Calculated properties

When Sc2Pd3Ge2 (space group C2/m) is calculated with r2SCAN, the energy above the hull (EAH) is 89 meV per atom, the cohesive energy is 4.85 eV atom⁻¹, the density of states at the Fermi energy is 0.38 per eV per atom, the bare electronic specific heat coefficient γ is 6.30 mJ/(mol K²) and the density ρ is 7.75 g/cc.
We ran r2SCAN on PuS2 (plutonium disulfide) (space group P4/nmm) and found that its energy above the hull (EAH) is 66 meV per atom, its cohesive energy is 4.82 eV atom⁻¹, its density of states at the Fermi energy is 0.34 per eV per atom, its bare electronic specific heat coefficient γ is 2.40 mJ/(mol K²), its density ρ is 8.28 g/cc and its formation energy per atom including spin-orbit coupling is -1.750 eV atom⁻¹. In the lab, PuS2 (phase not stated) shows a density of 7.97 g/cm³ (pycnometry).
We ran r2SCAN on SrRh6SiP3 (space group P-6m2) and found that its energy above the hull (EAH) is 38 meV per atom, its cohesive energy is 5.39 eV atom⁻¹, its density of states at the Fermi energy is 0.44 per eV per atom, its bare electronic specific heat coefficient γ is 11.4 mJ/(mol K²) and its density ρ is 8.62 g/cc.
We ran a learned potential, harmonic, on a structure that the potential relaxed and DFT didn't on CaTi2O5 (space group C2/c) and found that its first phononic band gap edge ratio from a machine-learned interatomic potential (upper/lower, 1 when there is no gap) is 1, its zero-point vibrational energy (ZPVE) from a machine-learning interatomic potential is 71.5 meV per atom and its vibrational entropy at 298 K from a machine-learning potential is 132.8 J/(mol K).
We ran r²SCAN+rVV10 on K2TeCl6 (potassium hexachlorotellurate(IV)) (space group P21/c) and found that its heat capacity Cv at 50 K is 99.0 J/(mol K), its heat capacity Cv at 100 K is 164.7 J/(mol K), its heat capacity Cv at 200 K is 205.2 J/(mol K), its heat capacity Cv at 298 K is 215.1 J/(mol K), its heat capacity Cv at 600 K is 222.3 J/(mol K) and its heat capacity Cv at 1000 K is 223.2 J/(mol K).
When LaCo6As4 (space group P-6m2) is calculated with r2SCAN, the energy above the hull (EAH) is 129 meV per atom, the cohesive energy is 4.30 eV atom⁻¹, the density of states at the Fermi energy is 0.54 per eV per atom, the bare electronic specific heat coefficient γ is 14.0 mJ/(mol K²) and the density ρ is 8.50 g/cc.
When Sc2Ti3TaN6 (space group C2/m) is calculated with r2SCAN, the energy above the hull (EAH) is 54 meV per atom, the cohesive energy is 6.80 eV atom⁻¹, the density of states at the Fermi energy is 0.31 per eV per atom, the bare electronic specific heat coefficient γ is 8.8 mJ/(mol K²), the density ρ is 6.77 g/cc and the formation energy per atom including spin-orbit coupling is -1.903 eV atom⁻¹.
We ran PBEsol+DMFT on the (10-11) surface of Ta6Fe7 (space group R-3m) (4.1 Å film) and found that its electronic heat capacity coefficient is 225.8 mJ/(mol K²).
We ran PBEsol+DMFT on BeFe2Si (space group Fm-3m) and found that its electronic heat capacity coefficient is 15.392 mJ/(mol K²).
We ran r2SCAN on ordered Hf0.75Zr0.25O2 (space group P1) and found that its phonon entropy at 50 K is 3.0 J/(mol K), its phonon entropy at 100 K is 12.6 J/(mol K), its phonon entropy at 200 K is 34.8 J/(mol K), its phonon entropy at 298 K is 55.2 J/(mol K), its phonon entropy at 600 K is 99.6 J/(mol K) and its phonon entropy at 1000 K is 135.9 J/(mol K).
We ran r2SCAN on ZrCoIrGa (space group F-43m) and found that its energy above the hull (EAH) is 35 meV per atom, its cohesive energy is 5.76 eV atom⁻¹, its density of states at the Fermi energy is 0.29 per eV per atom, its bare electronic specific heat coefficient γ is 2.76 mJ/(mol K²), its density ρ is 11.33 g/cc and its formation energy per atom including spin-orbit coupling is -0.656 eV atom⁻¹.
When Ni4Se3O (space group I-42m) is calculated with PBEsol+DMFT, the electronic heat capacity coefficient is 33.488 mJ/(mol K²).
When ZrAuZn4 (space group P6/mmm) is calculated with r2SCAN, the energy above the hull (EAH) is 13 meV per atom, the cohesive energy is 2.80 eV atom⁻¹, the density of states at the Fermi energy is 0.39 per eV per atom, the bare electronic specific heat coefficient γ is 5.52 mJ/(mol K²), the density ρ is 9.52 g/cc and the formation energy per atom including spin-orbit coupling is -0.310 eV atom⁻¹.
When NiPdS4 (space group C2/c) is calculated with r²SCAN+rVV10, the energy above the hull (EAH) is 138 meV per atom, the cohesive energy is 3.87 eV atom⁻¹, the density of states at the Fermi energy is 0.07 per eV per atom, the bare electronic specific heat coefficient γ is 0.96 mJ/(mol K²) and the density ρ is 4.44 g/cc.
We ran PBEsol+DMFT on LaRhNiSnSb (space group P4/nmm) (-3% biaxial (100) strain at constant perpendicular cell length) and found that its electronic heat capacity coefficient is 6.445 mJ/(mol K²).
When SrSnF6 (space group R-3) is calculated with r2SCAN, the heat capacity Cv at 50 K is 54.4 J/(mol K), the heat capacity Cv at 100 K is 101.6 J/(mol K), the heat capacity Cv at 200 K is 148.8 J/(mol K), the heat capacity Cv at 298 K is 170.4 J/(mol K), the heat capacity Cv at 600 K is 191.2 J/(mol K) and the heat capacity Cv at 1000 K is 196.0 J/(mol K).
When UW3O11 (space group Pmma) is calculated with r²SCAN+U, the energy above the hull (EAH) is 36 meV per atom, the density of states at the Fermi energy is 0.08 per eV per atom, the bare electronic specific heat coefficient γ is 2.7 mJ/(mol K²), the density ρ is 7.89 g/cc and the total DOS at the Fermi energy calculated with SOC is 0.08 per eV per atom.
We ran PBEsol+DMFT on CoNiAgAl3 (space group I4/mmm) (I4/mmm order with 80% unlike pairs) and found that its electronic heat capacity coefficient is 10.086 mJ/(mol K²).
We ran r2SCAN on SrPt2In2 (space group I4/mmm) and found that its energy above the hull (EAH) is 11 meV per atom, its cohesive energy is 4.39 eV atom⁻¹, its density of states at the Fermi energy is 0.50 per eV per atom, its bare electronic specific heat coefficient γ is 5.90 mJ/(mol K²), its density ρ is 10.16 g/cc and its formation energy per atom including spin-orbit coupling is -0.777 eV atom⁻¹.
We ran r2SCAN on Nb3Rh2Au (space group P4/mmm) and found that its energy above the hull (EAH) is 13 meV per atom, its cohesive energy is 5.95 eV atom⁻¹, its density of states at the Fermi energy is 0.85 per eV per atom, its bare electronic specific heat coefficient γ is 12.00 mJ/(mol K²), its density ρ is 11.65 g/cc and its formation energy per atom including spin-orbit coupling is -0.365 eV atom⁻¹.
When Cu0.51La0.49 amorphous alloy is calculated with r2SCAN (remark: a learned potential made the glass), the phonon contribution to the entropy at room temperature is 5.75 k_B per atom and the ZPVE is 17.8 meV per atom.
We ran r2SCAN on Y3Pt7Ge2 (space group Cmmm) and found that its energy above the hull (EAH) is 0.0 meV per atom, its cohesive energy is 6.09 eV atom⁻¹, its density of states at the Fermi energy is 0.37 per eV per atom, its bare electronic specific heat coefficient γ is 10.4 mJ/(mol K²), its density ρ is 13.26 g/cc and its formation energy per atom including spin-orbit coupling is -1.066 eV atom⁻¹.
We ran r2SCAN on Ca2Pd3AuIn2 (space group P3m1) and found that its energy above the hull (EAH) is 35 meV per atom, its cohesive energy is 3.80 eV atom⁻¹, its density of states at the Fermi energy is 0.44 per eV per atom, its bare electronic specific heat coefficient γ is 8.24 mJ/(mol K²), its density ρ is 8.19 g/cc and its formation energy per atom including spin-orbit coupling is -0.715 eV atom⁻¹.
When cotunnite-type PbBr2 (space group Pnma) is calculated with PBEsol, the frequency of the lowest Γ-point optical mode (negative values denote imaginary frequencies) is 16.20 cm⁻¹, the average linear CTE at room temperature is 27.17 ppm/°C, the average Grüneisen parameter at room temperature is 1.329, the isobaric heat capacity Cp at room temperature is 76.17 J/(mol K) and the S(298.15 K) is 156.66 J/(mol K). When it is measured, the heat capacity is 80.1 J/(mol K) (298.15 K, evaluated compilation) and the standard entropy is 161.4 J/(mol K) (C23, 298 K).